- tetragonal Ba2Ag3InGe4 (P-4m2): DFT-r2SCAN atomic volume 23.8 Å³ per atom
- monoclinic Ti2Mo5 (C2/m): PET-OMAD-S (machine-learned potential) atomic volume 15.3 Å³ per atom
- tetragonal GaNbO4 (I41md): r2SCAN+rVV10 atomic volume 10.8 Å³ per atom [measured: GaNbO4 (C2): volume 12.59 Å³/atom (diffraction)]
- cubic Co7Ni9 (Pm-3m): DFT-r2SCAN atomic volume 10.9 Å³ per atom
- tetragonal Pb3Zn2S5 (I4/mmm): MACE-MPA-0 (machine-learned potential) atomic volume 23.9 Å³ per atom
- Ta2TeO8 (P21/c): DFT-HSE06 atomic volume 11.9 Å³ per atom
- cubic AlVO4 (F-43m): DFT-PBEsol atomic volume 21.1 Å³ per atom
- monoclinic LiSrMnCl6 (C2): r2SCAN+U+rVV10 atomic volume 24.2 Å³ per atom
- orthorhombic Al2Se3 (Pna21), under uniaxial strain of +1.6% in the [100] direction: PET-OMAD-S+D3(BJ) (machine-learned potential) atomic volume 20.8 Å³ per atom [measured: unstrained Al2Se3 (Cc): volume 24.63 Å³/atom (diffraction)]
- tetragonal Ti2WZn (P4/mmm): DFT-r2SCAN atomic volume 15.8 Å³ per atom
- monoclinic CuMgP2O7 (P21/c): r2SCAN+U atomic volume 10.8 Å³ per atom
- monoclinic Ba2PaN3 (C2/m): DFT-r2SCAN atomic volume 19.5 Å³ per atom
- Pt4CuSb3 (Pbam): r2SCAN+rVV10 atomic volume 18.3 Å³ per atom
- monoclinic Cu2HgSiTe3Se (Cm): DFT-r2SCAN atomic volume 26.6 Å³ per atom
- trigonal TaNb3C2Sb2 (P3m1): HSE12+SOC atomic volume 15.6 Å³ per atom
- hexagonal Ge2MoN4 (P63/mmc): DFT-r2SCAN atomic volume 11.5 Å³ per atom
- monoclinic PbSn2Cl6 (P21/c): r2SCAN+rVV10 atomic volume 27.1 Å³ per atom
- tetragonal Pt2Si, (100) in-plane biaxial strain of -1.2%: MS1 atomic volume 15.0 Å³ per atom [measured: unstrained Pt2Si (I4/mmm): volume 15.49 Å³/atom (diffraction)]
- trigonal CaEu(OH)2Br2 (P3m1): DFT-r2SCAN atomic volume 18.4 Å³ per atom
- ReMo3O12 (Im-3m): PET-OMat-S (machine-learned potential) atomic volume 13.9 Å³ per atom
- orthorhombic Sr3LaTi4O12 (Amm2): r2SCAN+U atomic volume 12.0 Å³ per atom
- rhombohedral GeAs2Te4 (R-3m), (0001) in-plane biaxial strain of +0.5%: r2SCAN+rVV10 atomic volume 27.9 Å³ per atom
- monoclinic Pb2Sn2AsSb3 (C2/m): vdW-DF2 atomic volume 33.8 Å³ per atom
- monoclinic TiCu3P2 (P2/m): r2SCAN+rVV10 atomic volume 13.7 Å³ per atom
- orthorhombic La3PtAg2 (Cmmm): DFT-r2SCAN atomic volume 26.5 Å³ per atom
- spinel Na2WO4: optB88-vdW atomic volume 13.6 Å³ per atom [measured: volume 13.59 Å³/atom (298 K, diffraction)]
- tetragonal La2MnPt3As4 (P-4m2): DFT-r2SCAN atomic volume 19.9 Å³ per atom
- monoclinic Ca3La3As2PS3 (Cm): DFT (LDA) atomic volume 24.8 Å³ per atom
- LiNbO3-type ZnSnO3 (R3c): DFT-HSE06 atomic volume 11.2 Å³ per atom